First-principles data

formula & symmetry & system & theory & remark & result & experimental value \\
\hline
Bi4 Se1 Te5 & C2/m, monoclinic & - & r2SCAN+rVV10 & - & ε2 at 3 eV excluding the intraband (Drude) term 24; ε2 at 5 eV excluding the intraband (Drude) term 3.1 & - \\
H2 Li1 N1 Sr2 & Pnma, orthorhombic & hole-type charge carriers & HSE06 + SOC & The holes are so heavy that they may hop rather than move in bands, which the calculation assumes & thermoelectric power (TEP) at 600 K with doping of 1e+18 per cubic centimetre 847 μV K⁻¹; thermoelectric power (TEP) at 600 K with doping of 1e+19 per cubic centimetre 649 μV K⁻¹; thermoelectric power (TEP) at 600 K with doping of 1e+20 per cubic centimetre 450 μV K⁻¹; thermoelectric power (TEP) at 600 K with doping of 1e+21 per cubic centimetre 251 μV K⁻¹ & - \\
F6 Np1 Pb1 & Fm-3m, cubic & - & r2SCAN+U & - & Np 5f orbital occupancy per atom 3.6; band center ε_5f − E_VBM of occupied Np states -0.72 eV; F 2p orbital occupancy per atom 5.5; band center ε_2p − E_VBM of occupied F states -3.56 eV & - \\
Al1 Ba2 Pd4 Sn1 & P-3m1, trigonal & - & r²SCAN & - & DOS at the Fermi level (SOC included) 0.54 per eV per atom & - \\
Co2 Ge4 In1 Y4 & C2/m, monoclinic & - & r²SCAN & - & avg. Bader charge (Y) 1.59 e; avg. Bader charge (Co) -0.46 e; avg. Bader charge (In) -0.66 e; avg. Bader charge (Ge) -1.20 e & - \\
Ge1 Li2 S4 Zn1 & Pc, monoclinic & - & r²SCAN & - & elastic stiffness constant C11 87.5 GPa; elastic stiffness constant C12 24.9 GPa; elastic stiffness constant C13 26.9 GPa; elastic stiffness constant C22 78.8 GPa; elastic stiffness constant C23 36.1 GPa; elastic stiffness constant C33 66.0 GPa & - \\
C2 Co1 Lu1 & Amm2, orthorhombic & - & r²SCAN & - & C 2p orbital occupancy per atom 3.3; occupied C 2p band center relative to the Fermi level -5.37 eV & - \\
Ce1 Pt1 & Cmcm, orthorhombic & - & AM05 & - & atomic volume 22 Å^3/atom & volume 23.78 Å³/atom (diffraction) \\